InSb-I: theory against experiment

LO phonon
- calculated, HSEsol: 194 cm⁻¹
- calculated, DFT-HSE06: 189 cm⁻¹
- calculated, HSE06+D3: 200 cm⁻¹
- experiment: 24.2 meV, or 195 cm⁻¹ (zincblende, 300 K)
- experiment: 191 cm⁻¹ (zincblende)
- experiment: 24.4 meV, or 197 cm⁻¹ (zinc blende, single crystal, 300 K)
- experiment: 193 cm⁻¹ (zincblende)

Cohesive energy
- calculated, r2SCAN+rVV10: 2.92 eV/atom
- calculated, DFT-PBE: 2.63 eV/atom
- calculated, AFQMC, on the r2SCAN+rVV10 structure: 2.91 eV/atom
- calculated, RPA, on the r2SCAN+rVV10 structure: 2.77 eV/atom
- calculated, DFT-r2SCAN: 2.72 eV/atom
- calculated, the RPA on formation and cohesion (on r2SCAN's orbitals): 2.76 eV/atom
- experiment: 542 kJ/mol, or 2.81 eV per atom (heats of formation)

Young's modulus
- calculated, DFT-PBEsol: 52.62 GPa
- calculated, DFT-PBE: 49.68 GPa
- calculated, PET-MAD-S 1.6 (machine-learned potential): 55.27 GPa
- calculated, SevenNet-l3i5 (machine-learned potential): 32.3 GPa
- calculated, revPBE: 48 GPa
- calculated, PW91: 51 GPa
- calculated, revPBE+D3: 51.3 GPa
- calculated, r2SCAN+D3: 58.6 GPa
- calculated, r2SCAN+D4: 58.2 GPa
- calculated, DFT-r2SCAN: 57.44 GPa
- calculated, DFT (LDA): 57.7 GPa
- calculated, DFT-HSE06: 60.1 GPa
- calculated, B3LYP: 56.2 GPa
- calculated, SCAN: 57 GPa
- experiment: 61.9 GPa (zincblende, isotropic polycrystal average)

Bulk modulus
- calculated, DFT-PBEsol: 42.63 GPa
- calculated, PBE+D4: 41.86 GPa
- calculated, PBE0: 45.1 GPa
- calculated, optB86b-vdW: 39.68 GPa
- calculated, DFT-PBE: 36.72 GPa
- calculated, HSEsol: 49 GPa
- calculated, vdW-DF3-opt2: 39.5 GPa
- calculated, r2SCANh: 45.5 GPa
- calculated, MACE-MPA-0+D3(BJ) (machine-learned potential): 44.87 GPa
- calculated, DFT (LDA): 46.45 GPa
- calculated, LAK: 37.1 GPa
- calculated, PET-MAD, Reuss's bound at 300 K, on a structure that the potential relaxed and DFT didn't: 43.6 GPa
- calculated, PET-OMAD-S (machine-learned potential): 48.62 GPa
- calculated, DFT-HSE06: 43.8 GPa
- experiment: 47 GPa (zincblende)
- experiment: 46.5 GPa (300 K, from single-crystal elastic constants)

Formation energy
- calculated, SG4: -0.014 eV/atom
- calculated, BEEF-vdW, with its ensemble's spread: -0.12 eV/atom
- calculated, DFT-r2SCAN: -0.249 eV/atom
- calculated, DFT-PBE: -0.123 eV/atom
- calculated, vdW-DF2: -0.137 eV/atom
- calculated, RPBE: -0.16 eV/atom
- calculated, PBE0: -0.252 eV/atom
- calculated, DFT-PBEsol: -0.076 eV/atom
- calculated, optB88-vdW: -0.104 eV/atom
- calculated, PET-OMAD-S (machine-learned potential): -0.076 eV/atom
- calculated, rVV10: -0.079 eV/atom
- calculated, HSE06, corrected for spin-orbit coupling: -0.229 eV/atom
- calculated, PW91: -0.138 eV/atom
- calculated, DFT-HSE06: -0.227 eV/atom
- experiment: -34.1 kJ/mol, or -0.1767 eV/atom (formation enthalpy, 298 K, tin solution calorimetry)
- experiment: -30.5 kJ/mol, or -0.158 eV/atom (formation enthalpy, zincblende, 300 K)
- experiment: -7.44 kcal/mol, or -0.161 eV/atom (formation enthalpy, 298 K)
- experiment: -29.3 kJ/mol, or -0.152 eV/atom (formation enthalpy, zincblende, 298 K)

Lattice constant a
- calculated, DFT-PBE: 6.636 Å
- calculated, DFT-HSE06: 6.547 Å
- calculated, optB88-vdW: 6.612 Å
- calculated, rev-vdW-DF2: 6.586 Å
- calculated, vdW-DF2: 6.842 Å
- calculated, PBE0: 6.538 Å
- calculated, MS2: 6.541 Å
- calculated, rVV10: 6.659 Å
- calculated, DFT (LDA): 6.459 Å
- calculated, DFT-r2SCAN: 6.558 Å
- calculated, B3LYP: 6.662 Å
- calculated, AM05: 6.539 Å
- calculated, SCAN: 6.528 Å
- calculated, DFT-PBEsol: 6.521 Å
- experiment: 6.477 Å (sphalerite, 293 K, powder X-ray diffraction)
- experiment: 6.48 Å (300 K)
- experiment: 6.479 Å (298 K)
- experiment: 6.479 Å (sphalerite, 298 K)